{"formula": "Te6TiZr2", "sg": "R-3, No. 148", "xc": "PBEsol+DMFT", "γ [mJ/(mol K²)]": 7.704}
{"formula": "Sb2SiTa4", "sg": "I4/mcm, No. 140", "xc": "DFT (r2SCAN)", "E_hull [meV per atom]": 31, "E_coh [eV atom⁻¹]": 6.29, "N(EF) [per eV per atom]": 0.59, "bare electronic specific heat coefficient γ [mJ/(mol K²)]": 9.80, "ρ [g/cc]": 12.49, "ΔHf (incl. SOC) [eV atom⁻¹]": -0.359}
{"formula": "Na2PtH6", "sg": "Fm-3m", "xc": "DFT (r2SCAN)", "vibrational entropy S_vib at T = 50 K [J/(mol K)]": 18.0, "vibrational entropy S_vib at T = 100 K [J/(mol K)]": 50.4, "vibrational entropy S_vib at T = 200 K [J/(mol K)]": 103.5, "vibrational entropy S_vib at T = 298 K [J/(mol K)]": 144.0, "vibrational entropy S_vib at T = 600 K [J/(mol K)]": 239.4, "vibrational entropy S_vib at T = 1000 K [J/(mol K)]": 329.4}
{"formula": "AlLa2Pt4Sn3", "sg": "P-4m2, No. 115", "xc": "DFT (r2SCAN)", "E_hull [meV per atom]": 43, "E_coh [eV atom⁻¹]": 5.42, "N(EF) [per eV per atom]": 0.52, "bare electronic specific heat coefficient γ [mJ/(mol K²)]": 12.3, "ρ [g/cc]": 10.89, "ΔHf (incl. SOC) [eV atom⁻¹]": -1.000}
{"formula": "α-zinc orthovanadate (Zn3V2O8)", "measured": "density 5 g/cm³, bulk modulus 115 GPa (powder, high-pressure XRD to 15 GPa)", "xc": "DFT (r2SCAN)", "density at 300 K [g/cc]": 4.85, "static-lattice bulk modulus [GPa]": 130, "modulus of hydrostatic compression at a temperature of 0 K [GPa]": 127, "modulus of hydrostatic compression at a temperature of 300 K [GPa]": 123, "Cp at 300 K [J/(mol K)]": 250, "heat capacity per unit mass at 300 K [J/(g K)]": 0.585}
{"formula": "CoIn", "sg": "Pm-3m, No. 221", "xc": "PBEsol+DMFT", "γ [mJ/(mol K²)]": 9.956}
{"formula": "CoLaNiSe6Y", "sg": "R3, No. 146", "xc": "PBEsol+DMFT", "γ [mJ/(mol K²)]": 23.12}
{"formula": "ScSi4Sr", "sg": "Pbam, No. 55", "xc": "DFT (r2SCAN)", "E_hull [meV per atom]": 103, "E_coh [eV atom⁻¹]": 4.48, "N(EF) [per eV per atom]": 0.41, "bare electronic specific heat coefficient γ [mJ/(mol K²)]": 5.88, "ρ [g/cc]": 3.35}
{"formula": "AlMoTi2", "sg": "P4/mmm, No. 123", "xc": "PBEsol+DMFT", "γ [mJ/(mol K²)]": 6.820}
{"formula": "GeO (germanium monoxide)", "sg": "P212121, No. 19", "measured": "GeO (phase not stated): standard entropy 50 J/(mol K) (298.15 K, brown form)", "xc": "DFT (r2SCAN)", "vibrational entropy S_vib at T = 50 K [J/(mol K)]": 5.4, "vibrational entropy S_vib at T = 100 K [J/(mol K)]": 15.6, "vibrational entropy S_vib at T = 200 K [J/(mol K)]": 34.8, "vibrational entropy S_vib at T = 298 K [J/(mol K)]": 50.0, "vibrational entropy S_vib at T = 600 K [J/(mol K)]": 81.2, "vibrational entropy S_vib at T = 1000 K [J/(mol K)]": 105.8}
{"formula": "Y6BiP2Te3", "sg": "C2/m", "xc": "r2SCAN+rVV10", "E_hull [meV per atom]": 26, "E_coh [eV atom⁻¹]": 5.26, "N(EF) [per eV per atom]": 0.28, "bare electronic specific heat coefficient γ [mJ/(mol K²)]": 8.0, "ρ [g/cc]": 6.04, "ΔHf (incl. SOC) [eV atom⁻¹]": -1.650}
{"formula": "Rh2TaSi", "sg": "I4/mmm", "xc": "DFT (r2SCAN)", "E_hull [meV per atom]": 159, "E_coh [eV atom⁻¹]": 6.53, "N(EF) [per eV per atom]": 0.57, "bare electronic specific heat coefficient γ [mJ/(mol K²)]": 5.40, "ρ [g/cc]": 12.07, "ΔHf (incl. SOC) [eV atom⁻¹]": -0.654}
{"formula": "As2Ni2Zr", "sg": "I4/mmm, No. 139", "xc": "PBEsol+DMFT", "γ [mJ/(mol K²)]": 6.245}
{"formula": "Nb5O7", "sg": "P4/mmm, No. 123", "xc": "r2SCAN, harmonic", "upper-to-lower edge frequency ratio of the lowest phonon band gap (r2SCAN, 1 if no gap)": 1, "zero-point energy EZP from r2SCAN phonons [meV per atom]": 63.9, "DFT (r2SCAN) vibrational entropy at T = 298 K [J/(mol K)]": 222}
{"formula": "Ca8Rh2Sn", "sg": "C2/m, No. 12", "xc": "DFT (r2SCAN)", "E_hull [meV per atom]": 71, "E_coh [eV atom⁻¹]": 3.16, "N(EF) [per eV per atom]": 0.59, "bare electronic specific heat coefficient γ [mJ/(mol K²)]": 15.3, "ρ [g/cc]": 3.25, "ΔHf (incl. SOC) [eV atom⁻¹]": -0.358}
{"formula": "amorphous Ge50Se38Te12", "xc": "r2SCAN+rVV10", "remark": "a learned potential made the glass", "phonon entropy at 300 K [k_B per atom]": 4.96, "zero-point vibrational energy (ZPVE) [meV per atom]": 25.2}
{"formula": "Ag3InSn4Sr2", "sg": "P-4m2, No. 115", "xc": "DFT (r2SCAN)", "E_hull [meV per atom]": 0.0, "E_coh [eV atom⁻¹]": 3.16, "N(EF) [per eV per atom]": 0.24, "bare electronic specific heat coefficient γ [mJ/(mol K²)]": 5.6, "ρ [g/cc]": 6.91, "ΔHf (incl. SOC) [eV atom⁻¹]": -0.397}
{"formula": "Sr2Pt4Ga3Si", "sg": "P-4m2", "xc": "DFT (r2SCAN)", "E_hull [meV per atom]": 23, "E_coh [eV atom⁻¹]": 4.88, "N(EF) [per eV per atom]": 0.52, "bare electronic specific heat coefficient γ [mJ/(mol K²)]": 12.3, "ρ [g/cc]": 10.2, "ΔHf (incl. SOC) [eV atom⁻¹]": -0.908}
{"formula": "NSb2Ti4", "sg": "I4/mmm, No. 139", "xc": "DFT (r2SCAN)", "E_hull [meV per atom]": 59, "E_coh [eV atom⁻¹]": 5.00, "N(EF) [per eV per atom]": 0.66, "bare electronic specific heat coefficient γ [mJ/(mol K²)]": 10.85, "ρ [g/cc]": 6.17, "ΔHf (incl. SOC) [eV atom⁻¹]": -0.911}
{"formula": "Fe2Sb3", "sg": "R-3c, No. 167", "case": "+0.75% biaxial strain parallel to (0001)", "xc": "PBEsol+DMFT", "γ [mJ/(mol K²)]": 17.880}
{"formula": "CrMnMoTi", "sg": "F-43m, No. 216", "xc": "DFT (r2SCAN)", "E_hull [meV per atom]": 141, "E_coh [eV atom⁻¹]": 4.22, "N(EF) [per eV per atom]": 0.56, "bare electronic specific heat coefficient γ [mJ/(mol K²)]": 5.28, "ρ [g/cc]": 7.78}
{"formula": "Sr2BiNiO6", "sg": "I4/m", "xc": "r2SCAN+U", "CV,m at 50 K [J/(mol K)]": 40, "CV,m at 100 K [J/(mol K)]": 103, "CV,m at 200 K [J/(mol K)]": 176, "CV,m at 298 K [J/(mol K)]": 208, "CV,m at 600 K [J/(mol K)]": 237, "CV,m at 1000 K [J/(mol K)]": 245}
{"formula": "K2S6U2Zr", "sg": "C2/m, No. 12", "xc": "r2SCAN+rVV10", "E_hull [meV per atom]": 31, "E_coh [eV atom⁻¹]": 5.28, "N(EF) [per eV per atom]": 0.13, "bare electronic specific heat coefficient γ [mJ/(mol K²)]": 3.3, "ρ [g/cc]": 4.63, "ΔHf (incl. SOC) [eV atom⁻¹]": -1.788}
{"formula": "Ni2PtSi4", "sg": "R-3m, No. 166", "case": "3 GPa", "xc": "PBEsol+DMFT", "γ [mJ/(mol K²)]": 4.431}